- bromobenzeneboronic acid (P-1): r²SCAN+rVV10 volume 10.9 Å3/atom [measured: volume = 11.61 Å³/atom (108 K, diffraction)]
- Ni₃Y₂Si₅ (Ibam): r2SCAN ε_2 at 0.5 eV excluding the intraband (Drude) term 63, ε_2 at 0.75 eV excluding the intraband (Drude) term 46, ε_2 at 1 eV excluding the intraband (Drude) term 37, ε_2 at 1.25 eV excluding the intraband (Drude) term 27, ε_2 at 1.5 eV excluding the intraband (Drude) term 20, ε_2 at 2 eV excluding the intraband (Drude) term 18
- Si₀.₇₅Ge₀.₂₅/Si₀.₅Ge₀.₅ heterojunction, (001) orientation, at the in-plane lattice constant of Si₀.₅Ge₀.₅: HSE06+SOC conduction band offset of Si₀.₅Ge₀.₅ with respect to Si₀.₇₅Ge₀.₂₅ 0.241 eV, valence band offset of Si₀.₇₅Ge₀.₂₅ with respect to Si₀.₅Ge₀.₅ -0.142 eV, computed energy gap of Si₀.₇₅Ge₀.₂₅ 0.869 eV, computed energy gap of Si₀.₅Ge₀.₅ 0.968 eV
- Ac₂YTl₃S₆ (C2/m): r²SCAN+rVV10 avg. Bader vol. (Tl) 31.6 Å3, avg. Bader vol. (Y) 14.9 Å3, avg. Bader vol. (Ac) 24.7 Å3, avg. Bader vol. (S) 31.7 Å3
- Ir₆Mn₂B (Fm-3m): r2SCAN absorption cross section per unit volume of a small sphere in water from 400 to 700 nm 12 μm²/μm³, absorption cross section per unit volume of a small sphere in water from 700 to 1350 nm 3.9 μm²/μm³
- lithium zirconium nitride (P-3m1), at a temperature of 300 K: r2SCAN cubic-to-harmonic force ratio in percent at classical thermal displacements 13, % of heat-carrying phonon scattering from 4ph processes 7, coherence contribution to lattice thermal conductivity in percent 3
- Be₃ZnTe₄ (P-43m): r2SCAN Raman shift of the strongest line 420 cm⁻¹, percent area of the most intense Raman band 32, scattering efficiency of the strongest Raman-active phonon 400 ×10⁻⁹ per cm per sr, sum of the scattering efficiencies of all Raman lines 1200 ×10⁻⁹ per cm per sr, mean ε_∞ 7.11
- orthorhombic NbCaO₃: anisotropic Eliashberg theory in r²SCAN anisotropic Eliashberg T_c (r2SCAN) 0.2 K